Calculated properties

| formula | symmetry | system | functional | remark | highest zone-center phonon frequency [cm-1] | lab value |
|---|---|---|---|---|---|---|
| AgCNH₂S₂ | #122 | - | r²SCAN | without LO-TO splitting | 3448 | - |
| Sb₄SSe₃Te₂ | #160 | - | r2SCAN+D3(BJ) | without LO-TO splitting | 235 | - |
| cubic double perovskite Ba₂ZnWO₆ | - | +3.6% biaxial strain in the (110) plane | PBEsol | without LO-TO splitting | 774 | unstrained Ba2ZnWO6 (Fm-3m): highest zone-centre phonon 822 cm⁻¹ (powder, Raman) |
| Ir2CuZn | P4mm | -1.5% uniaxial strain along [100] | PBEsol | without LO-TO splitting | 229 | - |
| Ba₂Zn₂Pb | #15 | - | PBEsol | without LO-TO splitting | 148 | - |
| BaGa₃ | #194 | - | PBEsol | without LO-TO splitting | 185 | - |
| Mo₂C | #162 | - | r²SCAN | without LO-TO splitting | 667 | - |
| RbK₄CuO₂S | #123 | - | MACE-MPA-0 (machine-learned potential) | without LO-TO splitting | 624 | - |
| MoPd₅ | #65 | - | r²SCAN | without LO-TO splitting | 219 | - |
| C₅H₁₀ErNO₈ | #4 | - | r2SCAN+rVV10 | without LO-TO splitting | 3258 | - |
| PbBeF₄ | #62 | - | r2SCAN+rVV10 | has imaginary modes; without LO-TO splitting | 888 | - |
| Ca₆SnO₈ | #225 | - | r²SCAN | without LO-TO splitting | 544 | - |
| K₂PbSnCl₆ | #146 | - | MACE-MPA-0 (machine-learned potential) | without LO-TO splitting | 237 | - |
| Ba₄Cu₃ScO₉ | #223 | - | r²SCAN | without LO-TO splitting | 673 | - |
| Ca₃Fe₂O₅F₂ | #139 | - | MACE-MPA-0 (machine-learned potential) | without LO-TO splitting | 672 | - |
| La8AgGa2 | C2/m | - | PBEsol | without LO-TO splitting | 144 | - |